Reported measurements

RbAuF4 (KBrF4 type, I4/mcm, 24 atoms per cell, X-ray powder diffraction) by measurement -> conventional cell volume 452.6 Å³
LuSi2 (AlB2 type, P6/mmm, 3 atoms per cell) by measurement -> conventional cell volume 49.19 Å³
Ho (P63/mmc, 2 atoms per cell) by measurement -> conventional cell volume 62.24 Å³
KCrSe2 (R-3m, hexagonal axes, 12 atoms per cell, 295 K, powder X-ray diffraction) by measurement -> conventional cell volume 278.8 Å³
C6SCl5 (C2/c, Z = 8, 298 K, diffraction) by measurement -> conventional cell volume 1802 Å³
C7H5Br2O2Re (P21/m, 34 atoms per cell, 296 K, diffraction) by measurement -> conventional cell volume 486.3 Å³
Sb2V (CuAl2 type, I4/mcm, 12 atoms per cell) by measurement -> conventional cell volume 241.5 Å³
Hg3PClO4 (P213, Z = 4, X-ray diffraction) by measurement -> conventional cell volume 570 Å³
TiNiSn (half-Heusler, F-43m, 12 atoms per cell, synchrotron powder XRD) by measurement -> conventional cell volume 208.7 Å³
Ni3V2O8 (orthorhombic Kagome-staircase, Cmce, Z = 4, 300 K, Cmca setting, powder XRD) by measurement -> conventional cell volume 555.1 Å³
Ti3InC (perovskite, Pm-3m, 5 atoms per cell, carbon content approximate) by measurement -> conventional cell volume 74.46 Å³
MgMnO3 (trigonal, R-3, hexagonal axes, Z = 6) by measurement -> conventional cell volume 290.8 Å³
Li3Fe2As3O12 (P21/c, Z = 4, diffraction) by measurement -> conventional cell volume 938.8 Å³
Mg3P2O8 (P21/c, Z = 2, diffraction) by measurement -> conventional cell volume 316.6 Å³
CoF2 (tetragonal, P42/mnm, 6 atoms per cell) by measurement -> conventional cell volume 70.3 Å³
ZnS (sphalerite, F-43m, 8 atoms per cell) by measurement -> conventional cell volume 157.8 Å³
H5C6N2OF (P21/c, 60 atoms per cell, 293 K, diffraction) by measurement -> conventional cell volume 631.6 Å³
Li3BS3 (Pnma, Z = 4, 293 K, diffraction) by measurement -> conventional cell volume 505.5 Å³
Tb4Te3N2 (Pnna, Z = 4) by measurement -> conventional cell volume 932.1 Å³
Cs2ZnCl4 (orthorhombic, Pnma, 28 atoms per cell, 300 K, Pnma setting, powder XRD refinement) by measurement -> conventional cell volume 940.1 Å³
MoO3 (Pnma, Z = 4, diffraction) by measurement -> conventional cell volume 201.9 Å³
CsAg2I3 (Pnma, Z = 4, diffraction) by measurement -> conventional cell volume 948.5 Å³
H14PdC6N2Cl4 (P-1, Z = 2, 293 K, diffraction) by measurement -> conventional cell volume 582.8 Å³
CdYb2Se4 (spinel, Fd-3m, 56 atoms per cell) by measurement -> conventional cell volume 1533 Å³
TeO3 (R-3c, hexagonal axes, 24 atoms per cell, powder X-ray diffraction) by measurement -> conventional cell volume 270.7 Å³
K3SbSe4 (R3c, hexagonal axes, Z = 6, diffraction) by measurement -> conventional cell volume 1524 Å³
Ho2CuGe4O12 (P-1, 19 atoms per cell, diffraction) by measurement -> conventional cell volume 248.1 Å³
Ba2YIrO6 (cubic ordered double perovskite, Fm-3m, 40 atoms per cell, 300 K, powder X-ray diffraction) by measurement -> conventional cell volume 582.2 Å³
RbTh2Se6 (Immm, 18 atoms per cell, single crystal, 173 K, single-crystal X-ray diffraction) by measurement -> conventional cell volume 532.2 Å³
YNi2Ge2 (CeAl2Ga2 type, I4/mmm, 10 atoms per cell) by measurement -> conventional cell volume 159.6 Å³
MnGeN2 (Pna21, 16 atoms per cell, 293 K, powder XRD) by measurement -> conventional cell volume 192.4 Å³
LiMn3H6Se8O24 (R-3, hexagonal axes, Z = 3, 293 K, diffraction) by measurement -> conventional cell volume 1590 Å³